Calculated properties

orthorhombic strontium hafnate (space group Pnma, no. 62), r2SCAN-optimized structure / DD-r2SCANH with spin-orbit coupling / calculated E_gap: 6.8 eV [experiment: SrHfO3 (Pnma): band gap 6.1 eV (film, spectroscopic ellipsometry)]
trigonal PbTaSbO6 (space group P-31c, no. 163) / HSE06 / calculated E_gap: 3.0 eV
tetragonal KPrTe4 (space group P4/nbm, no. 125) / HSE06 (remark: 4f levels left out) / calculated E_gap: 0.8 eV
tetragonal AgGa5Se8 (space group P-42m, no. 111) / r2SCAN / calculated E_gap: 0.9 eV
triclinic C24H30Cl2N2O6 (space group P-1, no. 2) / HSE06 / calculated E_gap: 4.7 eV
Tl2ZrF6 (space group P-3m1), +3% biaxial strain in the (0001) plane / HSE06 / calculated E_gap: 6.1 eV
tetragonal Sc4AuZn3 (space group P4/mmm, no. 123) / HSEsol / calculated E_gap: 0.0 eV
monoclinic Ru2O5 (space group C2/c, no. 15) / HSE06 / calculated E_gap: 1.1 eV
tetragonal SrLa2Ag (space group P4mm, no. 99) / PBEsol+D3(BJ) / calculated E_gap: 0.0 eV
Zr2TaZn (space group P4/mmm) / r2SCAN / calculated E_gap: 0.0 eV
rhombohedral Mg2RuGa3 (space group R-3m, no. 166), -2% isotropic strain within the (0001) plane / PBEsol / calculated E_gap: 0.0 eV
tetragonal LiBaAl3N4 (space group P4_2/m, no. 84) / HSEsol / calculated E_gap: 3.5 eV
tetragonal ordered In0.5Ga0.5As (space group P-4m2, no. 115), (100) surface, 14.5 Å thick film / HSE06 / calculated E_gap: 1.2 eV [experiment: bulk In0.5Ga0.5As (alloy, F-43m): band gap 0.81 eV]
rhombohedral ordered CdSe0.25S0.75 (space group R-3m, no. 166) / HSE06 / calculated E_gap: 0.7 eV
triclinic C12H4Br4Se2S4 (space group P-1, no. 2), in the C12H4I4Se2S4 lattice / HSE06 / calculated E_gap: 0.2 eV
W3NiRh4 (space group I4/mmm) / r2SCAN / calculated E_gap: 0.0 eV
rhombohedral ordered MgSe0.5S0.5 (space group R-3m, no. 166) / r2SCAN / calculated E_gap: 2.7 eV
Mg(NO3)2 (space group Pa-3) / HSE06 / calculated E_gap: 6.0 eV
tetragonal NaLiCaI4 (space group P4_122, no. 91) / r2SCAN / calculated E_gap: 4.5 eV
orthorhombic Sc3TiTa (space group Pnma, no. 62) / r2SCAN / calculated E_gap: 0.0 eV
NiAs-type chromium monotelluride (space group P6_3/mmc, no. 194) / r2SCAN+rVV10 / calculated E_gap: 0.0 eV [experiment: band gap 0 eV (B8_1 (NiAs type), metallic, no gap)]
orthorhombic mercury selenide (HgSe) (space group Pnma, no. 62) / HSE06 / calculated E_gap: 1.6 eV [experiment: HgSe (F-43m): band gap 0.0 eV (zero-gap material)]
ErMoB4 (space group Pbam) / HSE06 (remark: 4f levels left out) / calculated E_gap: 0.5 eV
rhombohedral molybdenum trifluoride (MoF3) (space group R-3c, no. 167) / GW (G₀W₀@r2SCAN) / calculated E_gap: 5.0 eV